First-principles data

formula & space group & system & method & remark & formation energy [eV per atom] & experiment \\
\hline
F$_{17}$La$_{5}$Sr & P1 & - & DFT-r2SCAN & - & -4.45 & - \\
Cd$_{2}$FeIrO$_{6}$ & P2$_{1}$/c & - & r2SCAN+U & - & -1.26 & - \\
AgPdSr & P$\bar{6}$m2 & - & optB88-vdW & - & -0.44 & - \\
CoNiPd$_{2}$ & P4/mmm & - & DFT-r2SCAN & - & 0.05 & - \\
ordered SrTe$_{0.8}$Se$_{0.2}$ & C2/m & - & DFT-r2SCAN & - & -2.10 & - \\
Mo3Ru3Ga2 & R3m & - & r2SCAN-L & doubtful: it includes the strain energy of another functional's geometry & -0.13 & - \\
LuO$_{4}$Sc$_{7}$ & R3m & - & DFT-r2SCAN & - & -2.03 & - \\
FeMn$_{2}$N$_{8}$Sr$_{8}$ & C2/m & - & DFT-r2SCAN & - & -0.85 & - \\
Nb3WS6 & R3 & - & PET-OMat-S (machine-learned potential) & - & -0.82 & - \\
Bi$_{2}$CdS$_{4}$ & C2/m & - & vdW-DF2 & - & -0.49 & - \\
CuMg$_{14}$Nb & P$\bar{6}$m2 & - & DFT-r2SCAN & - & 0.09 & - \\
NiAs-type SbTi & - & - & DFT-r2SCAN & - & -0.57 & formation enthalpy = -127 kJ/mol (at 298 K, by direct synthesis calorimetry) \\
MgNbO$_{6}$V & Cm & - & DFT-PBEsol & - & -2.64 & - \\
Ni2Si0.5Ge0.5O4 & Fd-3m & random alloy & r2SCAN+U & - & -1.82 & - \\
Fe$_{2}$Pd$_{6}$V & Fmmm & - & DFT-PBEsol & doubtful & -0.18 & - \\
γ-ZrH & P42/mmc & - & DFT-r2SCAN & - & -0.49 & - \\
MnRhZn$_{2}$ & P4/mmm & - & DFT-r2SCAN & - & -0.36 & - \\
Ag2In2GeS6 & Cc & - & DFT-r2SCAN & - & -0.53 & - \\
Cs3Au3Ga & C2/m & - & DFT-r2SCAN & - & -0.32 & - \\
CuGa$_{5}$Te$_{8}$ & P$\bar{4}$2m & - & r2SCAN+rVV10 & doubtful: it includes the strain energy of another functional's geometry & -0.36 & - \\
Rb2HAsO4·2H2O & P21/c & - & DFT-r2SCAN & - & -1.43 & - \\
NO$_{2}$ScTi & I2$_{1}$2$_{1}$2$_{1}$ & - & r2SCAN+D3(BJ) & - & -2.90 & - \\
AlBaCuZn & R3m & - & MS2 & - & -0.19 & - \\
In$_{4}$SnTe$_{7}$ & P$\bar{3}$m1 & - & DFT-r2SCAN & doubtful: it includes the strain energy of another functional's geometry & -0.35 & - \\
RhW & Pmma & - & DFT-PBEsol & - & -0.19 & - \\
Co$_{5}$CuTi$_{4}$ & P4/mmm & - & DFT-r2SCAN & - & -0.30 & - \\
BrCl$_{5}$CrCs$_{2}$K & I4mm & - & LAK & doubtful: it includes the strain energy of another functional's geometry & -2.06 & - \\
AgIn$_{2}$ & P6$_{3}$/mmc & - & MACE-MPA-0 (machine-learned potential) & - & 0.02 & - \\
CsLiNpO$_{3}$ & Cmcm & - & r2SCAN+U & - & -2.72 & - \\
F$_{8}$LaSr$_{2}$ & Immm & - & DFT-r2SCAN & - & -3.87 & - \\
Sc5ZrCo6 & Cmmm & - & DFT-r2SCAN & - & -0.32 & - \\
NaS$_{5}$Sc$_{4}$ & R$\bar{3}$m & - & DFT-r2SCAN & - & -2.07 & - \\